Simulation summary

Compound & Symmetry & System & Method & Remark & Result & experimental value \\
\hline
CsMn(CN)3 & Fm-3m & at 600 K & r²SCAN & - & median free path ℓ of the phonons that carry heat 3.2 nm; median group speed of heat-conducting phonon modes 3.8 km/s & - \\
a-In$_{0.42}$Zn$_{0.35}$Ga$_{0.23}$O$_{x}$ & - & - & r2SCAN+rVV10 & a learned potential made the glass & harmonic phonon specific heat at 100 K 0.194 J/(g K); harmonic phonon specific heat at 150 K 0.278 J/(g K); harmonic phonon specific heat at 200 K 0.343 J/(g K); harmonic phonon specific heat at 250 K 0.389 J/(g K); harmonic phonon specific heat at 300 K 0.423 J/(g K); harmonic phonon specific heat at 400 K 0.464 J/(g K) & - \\
tetragonal BeZnGe$_{2}$N$_{4}$ & I-4, tetragonal & point defect $\mathrm{P_{i}}$ & r²SCAN & with one N atom pushed out of its site & lattice volume expansion due to a single phosphorus interstitial 25.1 Å³ & - \\
amorphous aluminum silicon oxynitride (Si/(Al+Si) = 0.44, N/(N+O) = 0.44) & - & - & r2SCAN+rVV10 & a learned potential made the glass & harmonic phonon specific heat at 500 K 0.988 J/(g K); harmonic phonon specific heat at 600 K 1.05 J/(g K) & - \\
triclinic WRuO$_{6}$ & P-1, triclinic & - & r2SCAN+rVV10 & the magnetic order is undecided & largest site-resolved magnetic moment 0.09 μ_B; saturation magnetization 0.00 T; absolute DOS spin polarization at E$_{F}$ 70 %; energy of the lowest non-ferromagnetic order relative to the ferromagnetic state 3 meV per magnetic atom & - \\
ScAlN$_{2}$(100) [wurtzite (11-20)] on SrMg$_{2}$Bi$_{2}$(10-11) & - & - & r2SCAN+rVV10 & - & work per unit area to separate the interface into two free surfaces 1.04 J m-2; smallest cross-interface atomic separation 2.05 Å; interface dipole -0.847 eV & - \\
tetragonal Al$_{8}$PdHf$_{2}$ & P4/mmm, tetragonal & - & r²SCAN & - & reflectance at a wavelength of 450 nm 54 %; reflectance at a wavelength of 550 nm 51 %; reflectance at a wavelength of 633 nm 51 %; reflectance at a wavelength of 650 nm 52 % & - \\
(10-11)-oriented rhombohedral Cu$_{3}$AsS$_{3}$ surface & R3c, rhombohedral & - & r2SCAN+rVV10 & may be polar & surface energy 0.58 J m-2 & - \\
CaAgScS3 & P21/m & S vacancy, site 2e at 0.69 0.25 0.96 & HSE & further charges may be stable; From another starting structure this defect rearranged the whole cell, so a lower form exists, its energies are upper limits, and its levels may be wrong & charge-state transition level (2+/0) referenced to the VBM 0.30 eV; charge-state transition level (2+/0) under the CBM 1.26 eV & - \\
tetragonal Zn$_{5}$Ni$_{3}$La$_{2}$ & P-4m2, tetragonal & - & r²SCAN & - & avg. Bader charge (La) 1.44 e; avg. Bader charge (Ni) -0.57 e; avg. Bader charge (Zn) -0.23 e & - \\
TlHfO(AsO4) & P21/c & - & r²SCAN & - & enthalpy of formation -2.23 eV per atom & - \\
tetragonal W$_{2}$B & I4/mcm, tetragonal & - & HSE & - & theoretical VBM–CBM gap 0.00 eV & band gap = 0 eV (a metal, no gap) \\